{"formula": "RbLiSrCl4", "sg": "P21/m", "xc": "r2SCAN+rVV10 shifted to the HSE06 gap", "refractive index at 589 nm for light polarized along b": 1.65, "refractive index at 589 nm nearly normal to the bc plane": 1.66, "refractive index n for 589 nm light polarised at 6° to the c axis": 1.67}
{"formula": "BaCaBO₃F", "sg": "P6̄", "xc": "PBEsol+U", "conduction-band effective mass [mₑ]": 0.51}
{"formula": "Ta-Sn compound TaSn₂", "sg": "I4/mcm", "measured": "TaSn2 (Fddd): volume 22.04 Å³/atom (diffraction)", "xc": "vdW-DF3-opt2", "cell volume per atom [A^3/atom]": 22.2}
{"formula": "C₆H₁₅N₃O₇", "sg": "C2/c", "xc": "r2SCAN+rVV10 shifted to the HSE06 gap", "direct absorption edge (α = 1 μm⁻¹) [eV]": 6.02, "calculated absorption onset relative to the band gap [eV]": 0.36, "direct absorption edge (α = 10 μm⁻¹) [eV]": 7.02, "absorption coefficient at 589 nm from direct transitions [per μm]": 0.00, "ideal solar conversion efficiency of a 0.5 micron thick PV cell without phonon-assisted absorption [%]": 0.0}
{"formula": "ZrRh6Ge3P", "sg": "P-6m2", "xc": "r²SCAN", "Zr 4d projected DOS at the Fermi level (states/eV per Zr atom)": 0.86, "Rh 4d projected DOS at the Fermi level (states/eV per Rh atom)": 0.48, "Ge 4s projected DOS at the Fermi level (states/eV per Ge atom)": 0.036, "Ge 4p projected DOS at the Fermi level (states/eV per Ge atom)": 0.17, "P 3p projected DOS at the Fermi level (states/eV per P atom)": 0.33}
{"formula": "CaAu", "sg": "Cmcm", "case": "neutral Ca vacancy", "xc": "r²SCAN", "change in total cell magnetization due to one vacancy [μ_B]": 0.00}
{"formula": "Mg₂SO", "sg": "Cmmm", "case": "under +5.4% shear between [010] and [100]", "xc": "LDA", "lowest optical-branch frequency at the BZ center (negative for an imaginary mode) [cm⁻¹]": 53.26, "ε∞ (isotropic average)": 3.750, "orientationally averaged refractive index in the long-wavelength limit": 1.937}
{"formula": "RbTlGe₂Cl₆", "sg": "C2/c", "xc": "r2SCAN+rVV10", "ΔE_hull [meV/atom]": 41, "cohesive energy (E_coh) [eV per atom]": 3.21, "mass density [g/cm^3]": 3.57, "spin-orbit-corrected formation energy per atom [eV per atom]": -1.273}
{"formula": "beta-iron(II) selenide", "sg": "P4/nmm", "case": "neutral selenium vacancy defect, Se-rich conditions", "xc": "r2SCAN+rVV10", "unrelaxed defect formation energy [eV]": 3.90, "change in total magnetic moment [μ_B]": 0.0}
{"formula": "Ta-Pd-Ga compound Ta₂Pd₈Ga", "sg": "Immm", "xc": "r²SCAN", "principal EFG component Vzz at the Ta site [×10²¹ V/m²]": -13.9, "Ta-site field-gradient asymmetry parameter": 0.59, "unsigned quadrupole coupling constant (QCC) of Ta [MHz]": 1064, "highest ν_NQR(Ta) [MHz]": 220, "principal EFG component Vzz at the Ga site [×10²¹ V/m²]": 5.13, "Ga-site field-gradient asymmetry parameter": 0.94}
{"formula": "calcium tin selenide Ca₂SnSe₄", "sg": "Pnma", "xc": "r2SCAN+rVV10", "shortest Sn–Se distance [Å]": 2.50, "shortest Ca–Se distance [Å]": 2.90}
{"formula": "magnesium palladium telluride MgPd₅Te", "sg": "P4/mmm", "case": "(101) slab, outermost layer Pd, subsurface Pd and Pd", "xc": "r²SCAN", "work function [eV]": 4.42}
{"formula": "YMnW2O8", "sg": "P1", "xc": "r2SCAN+U", "elastic constant C24 [GPa]": 30.1, "elastic constant C25 [GPa]": -16.5, "elastic constant C26 [GPa]": 0.3, "elastic constant C34 [GPa]": -9.4, "elastic constant C35 [GPa]": -4.3, "elastic constant C36 [GPa]": 7.2}
{"formula": "Cu-Al compound Cu₂Al₃", "sg": "P3̄m1", "xc": "r²SCAN", "ħω_p,a [eV]": 6.4, "ωp (E ∥ c) [eV]": 5.8}
{"formula": "palladium(II) fluoride", "sg": "P2₁/c", "measured": "PdF2 (phase not stated): cohesive energy 3.46 eV per atom (heats of formation), density 5.8 g/cm³ (293 K)", "xc": "r²SCAN", "ΔE_hull [meV/atom]": 113, "cohesive energy (E_coh) [eV per atom]": 3.25, "mass density [g/cm^3]": 5.28}
{"formula": "Ba2BeP2", "sg": "Ibam", "case": "at 600 K", "xc": "r2SCAN+rVV10", "median mean free path of heat-carrying phonons [nm]": 17, "median group velocity of heat-carrying phonons [km s⁻¹]": 2.1, "thermal-conductivity-weighted median phonon lifetime [ps]": 7.0}
{"formula": "lead hafnium oxide Pb₂HfO₄", "sg": "P4₂/mbc", "xc": "r2SCAN+rVV10", "cell volume per atom [A^3/atom]": 17.7}
{"formula": "rubidium barium magnesium bromide Rb₂BaMgBr₆", "sg": "P2₁/c", "xc": "r2SCAN+rVV10", "principal EFG component Vzz at the Rb site [×10²¹ V/m²]": -1.90, "Rb-site field-gradient asymmetry parameter": 0.17, "unsigned quadrupole coupling constant (QCC) of Rb [MHz]": 6.15, "highest ν_NQR(Rb) [MHz]": 3.09, "principal EFG component Vzz at the Ba site [×10²¹ V/m²]": 1.24, "Ba-site field-gradient asymmetry parameter": 0.13}
{"formula": "LiHgPO₄", "sg": "P4̄2₁m", "case": "absolute temperature 300 K", "xc": "r2SCAN+rVV10", "median mean free path of heat-carrying phonons [nm]": 17, "median group velocity of heat-carrying phonons [km s⁻¹]": 2.2, "thermal-conductivity-weighted median phonon lifetime [ps]": 9.2}
{"formula": "GeAsSe", "sg": "C2/m", "xc": "HSE06", "calculated Eg [eV]": 1.07}
{"formula": "barium palladium copper phosphide BaPdCu₅P₂", "sg": "P4/mmm", "xc": "r²SCAN", "3p-projected electron count per P site in the occupied bands": 4.4, "occupied P 3p band centre relative to EF [eV]": -3.66}
{"formula": "ZrSiSe₄", "sg": "P2₁/c", "xc": "r2SCAN+rVV10", "cell volume per atom [A^3/atom]": 26.1}
{"formula": "lanthanum germanide La₃Ge", "sg": "Pnma", "xc": "r²SCAN", "4p-projected electron count per Ge site in the occupied bands": 3.0, "occupied Ge 4p band centre relative to EF [eV]": -1.80}
{"formula": "lithium calcium iodide Li₆CaI₈", "sg": "Fm3̄m", "xc": "r2SCAN+rVV10", "ΔE_hull [meV/atom]": 8, "cohesive energy (E_coh) [eV per atom]": 3.03, "mass density [g/cm^3]": 4.16, "spin-orbit-corrected formation energy per atom [eV per atom]": -1.439}